Formula & Symmetry & Case & measured & Theory & Volume [Å³ per atom] \\
\hline
ZnSnMg$_{2}$O$_{4}$ & P2/m, monoclinic & at 16 GPa & - & TM & 10.3 \\
Sr6In2O & Fm-3m & - & - & r2SCAN+rVV10 & 33.0 \\
Sc3CrO6 & R-3 & - & - & vdW-DF2 & 12.0 \\
ordered PbS$_{0.6}$Te$_{0.4}$ & C2/m, monoclinic & - & - & SevenNet-l3i5 (machine-learned potential) & 30.2 \\
Ga$_{5}$InP$_{3}$Sb$_{3}$ & P3m1, trigonal & - & - & r2SCAN-L & 25.5 \\
half-Heusler GaPtTa & - & - & - & r²SCAN & 18.2 \\
BaCu2GeSeS3 & P1 & - & - & r²SCAN & 23.8 \\
Mn$_{3}$Co$_{2}$O$_{8}$ & Pmn2$_{1}$, orthorhombic & - & volume = 10.16 Å³/atom (diffraction) & r2SCAN+U & 10.1 \\
SbNS2F6 & C2/m & at 1 GPa & - & rVV10 & 15.7 \\
Co$_{3}$PaP & I4mm, tetragonal & - & - & r²SCAN & 13.5 \\
ScNbCo & C2/m & - & - & r²SCAN & 17.1 \\
C$_{10}$H$_{20}$O$_{3}$S$_{2}$ & P$\bar{1}$, triclinic & - & - & r2SCAN+rVV10 & 8.5 \\
AlRhF6 & R-3 & - & - & MACE-MPA-0+D3(BJ) (machine-learned potential) & 11.5 \\
Mg$_{3}$Ba$_{3}$Sb$_{2}$AsH$_{3}$ & R3, rhombohedral & - & - & vdW-DF-C09 & 24.0 \\
LuNa$_{3}$Cl$_{6}$ & R$\bar{3}$, rhombohedral & - & - & r²SCAN & 25.8 \\
hexagonal Ho6FeSb2 & No. 189 & - & volume = 26.04 Å³/atom (diffraction) & r2SCAN+rVV10 & 26.1 \\
Rh$_{4}$CrMg$_{3}$ & P4/mmm, tetragonal & - & - & r²SCAN & 14.4 \\
Ge5Si3 & Pm & +1.2% biaxial strain in the (001) plane & - & r²SCAN & 22.1 \\
beryllium oxide & Pm$\bar{3}$n, cubic & - & BeO (P63mc): volume = 6.90 Å³/atom (diffraction) & r2SCANh & 8.3 \\
lithium magnesium germanate & Pmn2$_{1}$, orthorhombic & - & - & r²SCAN & 10.7 \\
Pt3Si & C2/m & -2% biaxial strain in the (100) plane & - & r2SCAN+D3(BJ)-ATM & 14.5 \\
Ti$_{4}$Pd$_{3}$CaO$_{12}$ & Im$\bar{3}$, cubic & - & volume = 10.54 Å³/atom (300 K, diffraction) & r²SCAN & 10.5 \\
orthorhombic perovskite GaHoO$_{3}$ & - & - & - & GGA-PBEsol & 10.8 \\
PdBa$_{2}$PoO$_{6}$ & Fm$\bar{3}$m, cubic & - & - & r²SCAN & 14.7 \\